DFT results

[PBEsol, quasi-harmonic to first order, at constant pressure, with the electrons' part, if any] TbBi (space group Fm-3m): molar heat capacity C_p at room temperature using the PBEsol functional = 50.0 J/(mol K)
[r2SCAN, harmonic] CuBO2 (space group I-42d): ω_upper/ω_lower of the lowest phonon gap (r2SCAN, 1 if none) = 1, r2SCAN-calculated energy of zero-point motion = 92.5 meV per atom, vibrational contribution to the entropy at 298 K using the r²SCAN functional = 64.8 J/(mol K)
[PET-OMAD-S (machine-learned potential)] alpha-Li2O: isotropically averaged linear thermal expansion coefficient (TEC) at room temperature = 20.72 10⁻⁶/K, Grüneisen γ(300 K) = 1.361, Cp (300 K) = 53.79 J/(mol K), standard entropy at 298.15 K = 36.57 J/(mol K); vs experiment: linear thermal expansion coefficient = 33.6 10⁻⁶/K (300 to 1280 K, mean linear coefficient), heat capacity = 54.1 J/(mol K) (298 K), standard entropy = 37.7 J/(mol K) (cubic, 298 K)
[PBEsol, harmonic] LiHgBi (space group F-43m): upper bound over lower bound of the lowest phononic bandgap from DFT-PBEsol (taken as 1 without a gap) = 1.67, ZPE (PBEsol) = 20.8 meV per atom, S_vib (298 K, PBEsol) = 139.2 J/(mol K), harmonic C_v(298 K) from PBEsol = 72.6 J/(mol K)
[PBEsol, harmonic, at constant volume] Zr9Be8Si4Te3 (space group P-62m): harmonic C_v(298 K) from PBEsol = 485 J/(mol K)
[r2SCAN, harmonic, at constant volume] velikite (Cu2HgSnS4), element: Cu: harmonic vibrational heat capacity at 298 K calculated with r2SCAN = 184.0 J/(mol K)
[PBEsol, harmonic] PbMgTeO6 (space group P312), element: Te: upper bound over lower bound of the lowest phononic bandgap from DFT-PBEsol (taken as 1 without a gap) = 1, ZPE (PBEsol) = 67.9 meV per atom, S_vib (298 K, PBEsol) = 166.5 J/(mol K), harmonic C_v(298 K) from PBEsol = 170.1 J/(mol K), Te-projected mean phonon frequency from PBEsol = 240 cm-1
[DFT (PBEsol)] Sc3TiN4 (space group Pm-3m): isotropically averaged linear thermal expansion coefficient (TEC) at room temperature = 8.079 10⁻⁶/K, Grüneisen γ(300 K) = 1.944, Cp (300 K) = 151.36 J/(mol K), standard entropy at 298.15 K = 118.16 J/(mol K)
[a learned potential, quasi-harmonic to first order, at constant pressure, on a structure that the potential relaxed and DFT didn't] KMgBS3 (space group P213): constant-pressure heat capacity at room temperature from a machine-learning potential = 128.4 J/(mol K)
[PET-OMAD-S (machine-learned potential)] ScAlN2 (space group R3m): lowest ω_opt(Γ) (< 0 if imaginary) = 165.8 cm-1, isotropically averaged linear thermal expansion coefficient (TEC) at room temperature = 3.747 10⁻⁶/K, linear thermal expansion coefficient perpendicular to the c axis at room temperature = 5.391 10⁻⁶/K, linear thermal expansion coefficient parallel to the c axis at room temperature = 0.458 10⁻⁶/K, Grüneisen γ(300 K) = 0.784, Cp (300 K) = 69.40 J/(mol K)
[PBEsol, harmonic] LiGaGe-type LiZnSb, element: Sb: upper bound over lower bound of the lowest phononic bandgap from DFT-PBEsol (taken as 1 without a gap) = 1, ZPE (PBEsol) = 28.6 meV per atom, S_vib (298 K, PBEsol) = 109.2 J/(mol K), harmonic C_v(298 K) from PBEsol = 70.8 J/(mol K), Sb-projected mean phonon frequency from PBEsol = 111 cm-1, DFT-PBEsol per-axis ⟨u²⟩^(1/2) of Sb at T = 298 K = 0.114 Å
[r2SCAN with the coupling to phonons] ScAu2Al (space group Fm-3m): electronic heat capacity coefficient γ_el (r2SCAN functional) = 10.58 mJ/(mol K²); vs experiment: Sommerfeld coefficient = 10 mJ/(mol K²) (roughly, below about 0.9 K, from the heat capacity, on a polycrystal)
[PET-OMAD-S (machine-learned potential)] hcp Mg (space group P63/mmc): standard entropy at 298.15 K = 31.44 J/(mol K); vs experiment: standard entropy = 32.7 J/(mol K) (hcp, 298 K)
[PET-OMAD-S (machine-learned potential)] zincblende ZnS: isotropically averaged linear thermal expansion coefficient (TEC) at room temperature = 6.306 10⁻⁶/K, Grüneisen γ(300 K) = 0.738, Cp (300 K) = 45.22 J/(mol K), standard entropy at 298.15 K = 58.84 J/(mol K); vs experiment: linear thermal expansion coefficient = 6.8 10⁻⁶/K (cubic, 300 K), Grüneisen parameter = -0.14 (zincblende, low-temperature limit, from thermal expansion), heat capacity = 45.8 J/(mol K) (sphalerite, 293 K), standard entropy = 57.7 J/(mol K) (298 K, more stable of two crystalline forms)
[a learned potential, quasi-harmonic to first order, at constant pressure, on a structure that the potential relaxed and DFT didn't] Zr5Tl3Sb (space group P63/mcm): constant-pressure heat capacity at room temperature from a machine-learning potential = 221.4 J/(mol K)
[r2SCAN+rVV10, harmonic] Nd3Te4 (space group I-43d): vibrational contribution to the entropy at 298 K using the r²SCAN functional = 331.8 J/(mol K), r2SCAN minimum phonon frequency ω_min over cell-doubling modes (< 0 if imaginary) = 34 cm-1, highest q = 0 phonon frequency from the analytic part of the r2SCAN dynamical matrix = 134 cm-1, mean vibrational frequency from the r²SCAN functional = 92 cm-1, r2SCAN-calculated energy of zero-point motion = 17.1 meV per atom, ω_upper/ω_lower of the lowest phonon gap (r2SCAN, 1 if none) = 1.15
[DFT (PBEsol)] Pt2Al3 (space group P-3m1): lowest ω_opt(Γ) (< 0 if imaginary) = 110.7 cm-1, isotropically averaged linear thermal expansion coefficient (TEC) at room temperature = 9.080 10⁻⁶/K, Grüneisen γ(300 K) = 1.908, Cp (300 K) = 115.25 J/(mol K), standard entropy at 298.15 K = 148.40 J/(mol K)
[a learned potential, harmonic, at constant volume, on a structure that the potential relaxed and DFT didn't] Ca2Pb7F18 (space group P42/mnm): constant-volume heat capacity C_V at 298 K (MLIP, harmonic approximation) = 626 J/(mol K)
[DFT (PBEsol)] rock-salt AgCl (space group Fm-3m): isotropically averaged linear thermal expansion coefficient (TEC) at room temperature = 27.16 10⁻⁶/K, Grüneisen γ(300 K) = 2.320, Cp (300 K) = 51.46 J/(mol K), standard entropy at 298.15 K = 95.14 J/(mol K); vs experiment: linear thermal expansion coefficient = 30 10⁻⁶/K (293 to 333 K), Grüneisen parameter = 2.12 (derived from expansion, compressibility and heat capacity), heat capacity = 50.8 J/(mol K) (face centered cubic), standard entropy = 23 cal/(mol K) (298 K, heat capacity integration)
[DFT (PBEsol)] rock-salt TlCl (space group Fm-3m) (remark: doubtful): isotropically averaged linear thermal expansion coefficient (TEC) at room temperature = 35.93 10⁻⁶/K, Grüneisen γ(300 K) = 1.969, Cp (300 K) = 52.40 J/(mol K); vs experiment: TlCl (CsCl type, Pm-3m): Grüneisen parameter = 2.455 (300 K); TlCl (Pm-3m): linear thermal expansion coefficient = 53 10⁻⁶/K (293 to 333 K), heat capacity = 50.9 J/(mol K) (298 K)
[a learned potential, harmonic, at constant volume, on a structure that the potential relaxed and DFT didn't] Te2Cl (space group C2/m): constant-volume heat capacity C_V at 298 K (MLIP, harmonic approximation) = 72.9 J/(mol K)
[PBEsol, harmonic] Zr2TcH6 (space group I4/mmm): upper bound over lower bound of the lowest phononic bandgap from DFT-PBEsol (taken as 1 without a gap) = 3.97, ZPE (PBEsol) = 158.3 meV per atom, S_vib (298 K, PBEsol) = 100.8 J/(mol K), harmonic C_v(298 K) from PBEsol = 87.3 J/(mol K)
[DFT (PBEsol)] BeZnS2 (space group P-4m2): isotropically averaged linear thermal expansion coefficient (TEC) at room temperature = 6.692 10⁻⁶/K, Grüneisen γ(300 K) = 0.856, Cp (300 K) = 82.48 J/(mol K), standard entropy at 298.15 K = 88.68 J/(mol K)
[PET-OMAD-S (machine-learned potential)] Ca3Tl2Cd (space group P-3m1): isotropically averaged linear thermal expansion coefficient (TEC) at room temperature = 22.19 10⁻⁶/K, Grüneisen γ(300 K) = 1.597, Cp (300 K) = 150.54 J/(mol K), standard entropy at 298.15 K = 278.64 J/(mol K)